Computed values

According to Boltzmann equation in PET-OMat, on a structure that the potential relaxed and DFT didn't, MgCrRhO4 (#74) (temperature: 300) has a wave-like tunneling fraction of κL at 300 K from the Boltzmann transport equation with a machine learning potential of 0.59 %, a 4ph share of the total scattering rate of heat-carrying phonons at 300 K (phonon BTE with an ML potential) of 3.3 %, a mean free path above which phonons carry half of the heat at 300 K (Boltzmann transport, machine-learned potential) of 169.7 nm, a MLIP lattice thermal conductivity in the a direction at 300 K from the phonon BTE of 55.79 W/m·K, a lattice contribution to the thermal conductivity along b at 300 K (Boltzmann transport, ML interatomic potential) of 45.28 W/m·K and a lattice contribution to the c-axis thermal conductivity at 300 K from Boltzmann transport theory with a machine learning potential (MLP) of 45.15 W/m·K. In the lab, LiGaS2 (Pna21) shows a thermal conductivity of 9.11 W/(m K) (along b, at 296.7 K, by the laser flash method, on a single crystal) and a thermal conductivity of 10.06 W/(m K) (along c, 296.6 K, laser flash). According to Boltzmann equation in PET-MAD, on a structure that the potential relaxed and DFT didn't, lithium gallium disulfide (LiGaS2) (#33) (temperature: 300) has a wave-like tunneling fraction of κL at 300 K from the Boltzmann transport equation with a machine learning potential of 1.34 %, a 4ph share of the total scattering rate of heat-carrying phonons at 300 K (phonon BTE with an ML potential) of 10.8 %, a mean free path above which phonons carry half of the heat at 300 K (Boltzmann transport, machine-learned potential) of 96.4 nm, a MLIP lattice thermal conductivity in the a direction at 300 K from the phonon BTE of 11.21 W/m·K, a lattice contribution to the thermal conductivity along b at 300 K (Boltzmann transport, ML interatomic potential) of 10.25 W/m·K and a lattice contribution to the c-axis thermal conductivity at 300 K from Boltzmann transport theory with a machine learning potential (MLP) of 12.60 W/m·K.